Simulation summary

crystal  space group  case  functional  remark  result
AgScS2  P-3m1  Sc vacancy  HSE  further charges may be stable  (3-/+) level relative to the valence band maximum 0.37 eV; (3-/+) level's depth below the conduction band minimum 1.56 eV
KCoCrSe3  P21/m  -  r²SCAN  -  average volume of potassium atoms by Bader partitioning 21.7 Å3; average volume of cobalt atoms by Bader partitioning 12.8 Å3; average volume of chromium atoms by Bader partitioning 11.0 Å3; average volume of selenium atoms by Bader partitioning 32.1 Å3
hexagonal trilithium antimonide  -  -  r²SCAN  -  E_f -0.74 eV/atom
Ta2MoS4Se2  P-6m2  +1.5% biaxial strain in the (0001) plane  r²SCAN+rVV10  -  cell volume per atom 21.0 Å³ per atom
SrCeVO4  I4mm  -  r²SCAN+U  -  Ce 5d orbital occupancy per atom 1.2; centre of gravity of the occupied Ce 5d states with respect to the top of the valence band -4.33 eV; Ce 4f orbital occupancy per atom 1.2; centre of gravity of the occupied Ce 4f states with respect to the top of the valence band -0.35 eV; V 3d orbital occupancy per atom 3.1; centre of gravity of the occupied V 3d states with respect to the top of the valence band -2.74 eV
Ti2Rh6B  Fm-3m  (1 1 1) surface plane, film 4.5 angstroms in thickness  HSE  doubtful: it includes the strain energy of another functional's geometry  γ_surf 2.39 J m⁻²
Cs3Y2I9  C2/c  -  PBEsol ΔSCF, scaled to measurement  -  energy of the first 4f→5d absorption band of Ce³⁺ 3.18 eV; Ce³⁺ 5d → 4f emission band position 2.61 eV
Er5Si3 contact to Ge(111)  -  -  r²SCAN with HSE06 band edges  4f levels left out  n-type Schottky barrier 0.47 eV; p-type Schottky barrier 0.18 eV